Computed values

[PBEsol+DMFT] Fe1 Si2 [P6/mmm]: largest lasting magnetic moment of any d shell in the paramagnetic regime = 1.706 Bohr magnetons, highest instantaneous on-site magnetic moment of the d electrons = 2.264 Bohr magnetons, quasiparticle mass enhancement 1/Z = 4.358
[r²SCAN] Pt3 Rh3 W2 [Pm]: absorption cross section per unit volume of a small sphere in water from 400 to 700 nm = 6.2 μm²/μm³, absorption cross section per unit volume of a small sphere in water from 700 to 1350 nm = 3.0 μm²/μm³
[r2SCAN shifted to the HSE06 gap] Ge1 S1 [P42/mnm]: calculated absorption threshold measured from the band-gap energy = 0.15 eV, photon energy hν at the 10 per micron onset of direct absorption = 1.49 eV, coefficient of direct absorption for 589 nm light = 39 per μm, theoretical maximum power conversion efficiency of a 0.5 μm thick solar cell from direct absorption = 10.7 %
[r²SCAN] B1 La2 Pt6 Sn1 [R-3m]: reflectivity for light of wavelength 450 nm = 46 %, reflectivity for light of wavelength 550 nm = 55 %, reflectivity for light of wavelength 633 nm = 58 %, reflectivity for light of wavelength 650 nm = 57 %
[LDA] InBAl3Sb5 [Imm2] (remark: doubtful: it includes the strain energy of another functional's geometry): heat of formation = 0.1 eV per atom
[r²SCAN] Ca2CuZn [P4/mmm]: volume per atom = 23 Å³/atom
[r²SCAN] BaZn6Ge2 [P4/mmm]: B0 = 61 GPa
[r2SCAN+rVV10] C10H18I2O4Sn [C2/c], 119Sn Mössbauer spectrum: isomer shift at Sn nuclei (CaSnO3 or SnO2 standard) = 1.71 mm/s, ΔEQ(Sn) = 4.01 mm/s, EFG Vzz (Sn) = -48.4 ×10²¹ V/m², quadrupole asymmetry parameter for tin = 0.03
[r2SCAN+D3(BJ)] La2 S1 Se1 Te1 [P2/m]: heat of formation = -2.1 eV per atom
[r²SCAN] Cu1 La1 S1 Se1 [P21/c]: m*h (7° off [101]) = 0.25 m₀, m*h (12° off [10−1]) = 1.0 m₀, mh* (∥ b) = 1.5 m₀
[r2SCAN+U] SrCoRhO6 [P1]: effective mass of electrons at an angle of 5° to the crystallographic a axis = 10 m₀, electron effective mass at 17° from [1−1−1] = 36 m₀
[r²SCAN] Ba1 Co2 N2 [I4/mcm]: DOS(EF) = 0.21 per eV per atom
[r2SCAN+rVV10] trigonal Si3N4 (10-10) on a hexagonal WC (10-11) substrate (remark: an idealized interface; this method failed its lab check): inverse interfacial capacitance density including ionic relaxation = -2.6 m²/F, ΔEOT in the static (relaxed-ion) limit = -0.9 angstrom
[GGA-PBEsol] γ-KNO3, (10-10) plane strained biaxially by +1%, remaining dimensions unchanged: conduction-band effective mass = 2.58 m₀
[r²SCAN] CsAgRu2O8 [R-3]: Ag atomic magnetic moment μ(Ag) = -0.08 Bohr magnetons, Ru atomic magnetic moment μ(Ru) = 0.42 Bohr magnetons
[vdW-DF-cx] Bi1 Nb1 O4 [C2/c]: calculated energy band gap = 2.6 eV [lab value: Bi1 Nb1 O4 (Pnna): band gap 3.08 eV (powder, diffuse reflectance)]
[MACE-MPA-0 (machine-learned potential)] Ge1 Pt5 [C2/m]: lowest optical phonon frequency at Γ (imaginary shown as negative) = 47.11 cm-1
[r²SCAN] (3 3 1)-oriented Ge1 H6 K2 surface [Fm-3m]: E_surf = 0.1 J/m2
[r²SCAN] Be3 Hg1 S3 Se1 [R3m], uniaxially strained by +1% along [11-20]: lowest optical phonon frequency at Γ (imaginary shown as negative) = 35.88 cm-1, mean electronic dielectric constant ε∞ = 5.918, orientationally averaged refractive index in the long-wavelength limit = 2.433
[r²SCAN] Cu2 In1 Sr2 [Immm]: magnitude of e²qQ/h at the Cu site = 28.0 MHz, position of the highest-frequency peak in the copper NQR spectrum = 14.2 MHz, EFG Vzz (In) = 5.65 ×10²¹ V/m², quadrupole asymmetry parameter for indium = 0.06, magnitude of e²qQ/h at the In site = 105 MHz, position of the highest-frequency peak in the indium NQR spectrum = 17.6 MHz
[SevenNet-0 (machine-learned potential)] N4 Nb1 Ti2 Zr1 [P4/mmm]: GH = 114.8 GPa, E_VRH = 304.1 GPa, elastic tensor component C11 = 452.0 GPa, elastic tensor component C12 = 309.7 GPa, elastic tensor component C13 = 127.8 GPa, elastic tensor component C33 = 559.9 GPa
[r2SCAN with HSE06's shift] amorphous Si0.51B0.27Ge0.22O1.865 (remark: a learned potential made the glass): calculated optical band gap (Tauc) = 6.351 eV, n (λ = 633 nm) = 1.504
[r²SCAN] As1 Nb5 Si2 [I4/mcm]: absorption cross section per unit volume of a small sphere in water from 400 to 700 nm = 15 μm²/μm³, absorption cross section per unit volume of a small sphere in water from 700 to 1350 nm = 5.5 μm²/μm³
[r²SCAN] (1 7 1)-oriented Cu1 Si4 Ti2 surface [Cmcm]: work function φ = 4.5 eV
[r2SCAN+rVV10] Ag1 Br6 Ca2 Na1 [R3]: formation energy relative to the convex hull = 20 meV per atom, cohesive energy per atom = 3.57 eV per atom, D_calc = 3.86 g/cm³
[r²SCAN] La1 Nb3 O9 [P21/m]: second-order elastic constant C46 = -2.3 GPa
[HSE06 + spin-orbit coupling] Ca2 Sb2 Zn1 [Cmc21], hole carriers: S (300 K, doping 1e+18 cm⁻³) = 337 μV/K, S (300 K, doping 1e+19 cm⁻³) = 161 μV/K, S (300 K, doping 1e+20 cm⁻³) = 66 μV/K
[r²SCAN] In5 Mn1 Sc1 [P4/mmm]: Sc 3d projected DOS at the Fermi level (states/eV per Sc atom) = 0.60, Mn 3d projected DOS at the Fermi level (states/eV per Mn atom) = 0.62, In 5s projected DOS at the Fermi level (states/eV per In atom) = 0.063, In 5p projected DOS at the Fermi level (states/eV per In atom) = 0.24
[LAK] Ca3Sc2O7 [I4/mmm] (remark: doubtful: the average over energy may be far from the value at the Fermi level itself, and can even change the other way): density of states N(E) averaged over approximately EF ± 0.4 eV = 0.846 states/eV per atom
[GGA-PBEsol] Al1 B1 Ga3 P5 [R3m]: B0 = 93 GPa
[MACE-MPA-0 (machine-learned potential)] Ta8SiGe3 [P422]: lowest optical phonon frequency at Γ (imaginary shown as negative) = 72.91 cm-1
[r²SCAN] Ge3 Pb1 Si3 Sn1 [Pm], -0.8% (001) biaxial strain: lowest optical phonon frequency at Γ (imaginary shown as negative) = 41.44 cm-1